First-principles data

With revPBE, we obtain for C2TaV (P-3m1, #164) a density of states within about 0.2 eV of the Fermi level of 0.583 states/eV per atom and a mean Fermi velocity of 3.299 10⁵ m/s.
With DFT-PBEsol, we obtain for RbScS2 (R-3m) a density of 3.430 g/cm³, a mean distance to the nearest neighbour of 2.756 Å, a lattice constant a of 3.810 Å, a lattice constant c of 22.48 Å and a mean distance from the Sc site to its 6 nearest neighbours of 2.599 Å. In experiments on it, a = 3.83, c = 22.656 Å (293 K, diffraction).
Calculations on KNbO8P2 (C2/m, #12) with DFT-r2SCAN yield a calculated least direct gap of 3.14 eV.
Calculations on OsU (Pm-3m, #221) with DFT-r2SCAN yield a formation energy of -0.03 eV per atom.
With DFT-PBEsol, we obtain for LuAg2 (I4/mmm) (remark: without LO-TO splitting) a highest zone-center phonon frequency of 142 cm⁻¹.
With DFT-HSE06, we obtain for Cl6OSeW (C2, #5) a calculated least direct gap of 1.24 eV.
With rigid-ion Morse (force field), we obtain for rutile GeO2 (biaxial ε_∥ = +3%, (001) plane) an energy relative to the unstrained cell of 23.35 meV/atom and a mean in-plane stress, positive in tension of 12.19 GPa.
With DFT-HSE06, we obtain for Cl2Mg (Pnma, #62) a calculated least direct gap of 6.70 eV. In experiments on Cl2Mg (R-3m), the band gap is 9.2 eV.
Calculations on NbC (P63/mmc) with BLYP yield a calculated band gap of 0.00 eV. When NbC (Fm-3m) is measured, the band gap is 0 eV (a metal, no gap).
With a calculation of effective masses (r²SCAN on HSE06's structure, without spin-orbit coupling), we obtain for Mg2NPZn (P4/mmm, #123) a distance from the holes' edge to the other spin's of 0.00 eV and a mean mass of the heavier carrier in r2SCAN of 0.37 mₑ.
Calculations on Al2PSb (P3m1, #156) (at a pressure of 1 GPa) with DFT-PBEsol yield a lowest optical phonon at the zone centre (negative if imaginary) of 60.60 cm⁻¹.
Calculations on zincblende GeSi (F-43m, #216) (biaxial ε_∥ = -1.6%, (001) plane) with PET-OMat-S (machine-learned potential) yield a volume of 21.5 Å³ per atom.
With PBE+rVV10L, we obtain for hcp Re a calculated band gap of 0.00 eV. In experiments on Re (P63/mmc), the band gap is 0 eV (a metal, no gap).
Calculations on body-centered cubic Ta with DFT-r2SCAN yield a density of states within about 0.4 eV of the Fermi level of 1.252 states/eV per atom.
Calculations on HgTe2Zn (P3m1, #156) with rSCAN yield a hole mass (harmonic mean over directions) of 0.121 m_e.
With SCAN, we obtain for Al2Si2Sr3 (Immm, #71) a density of states within about 0.2 eV of the Fermi level of 0.267 states/eV per atom.
Calculations on GaGeSr2 (Amm2, #38) with PBEsol with the coupling to phonons yield a Sommerfeld coefficient γ of 4.71 mJ/(mol K²).
With PBEsol+DMFT at 600 K with a fixed double counting, paramagnetic, we obtain for Cr2CsOS2 (Pmma, #51) (double counting: fixed, kelvin: 600) a paramagnet's gap by DMFT of 0.0 eV, a paramagnet's largest lasting local moment along one axis by DMFT of 3.5 μB and a largest instantaneous local moment along one axis by DMFT of 3.69 μB.
Calculations on perovskite F3KMg with DFT-PBEsol yield a bulk modulus of 75 GPa. In the lab, it shows a bulk modulus of 75.11 GPa (perovskite, single crystal, 293 K, adiabatic, ultrasonic pulse).
Calculations on rutile-type IrO2 (biaxial ε_∥ = -2.25%, (100) plane) with DFT (LDA) yield a density of states within about 0.2 eV of the Fermi level of 0.473 states/eV per atom.
Calculations on NaBaP (P-62m) with r²SCAN+rVV10 yield a density of 3.77 g/cm³, an energy above competing phases of -75 meV/atom and a cohesive energy of 3.29 eV/atom.
With vdW-DF3-opt2, we obtain for Bi2CdO6Pb (R3, #146) a volume of 15.3 Å³ per atom.
With r²SCAN+U, we obtain for CrF4Rb2 (Cmce, #64) a volume of 18.0 Å³ per atom.
Calculations on Br2La3Te2 (R-3m, #166) with vdW-DF3-opt2 yield a density of 5.88 g/cm³, an energy above competing phases of 36 meV/atom and a states at Fermi level of 0.80 per eV per atom.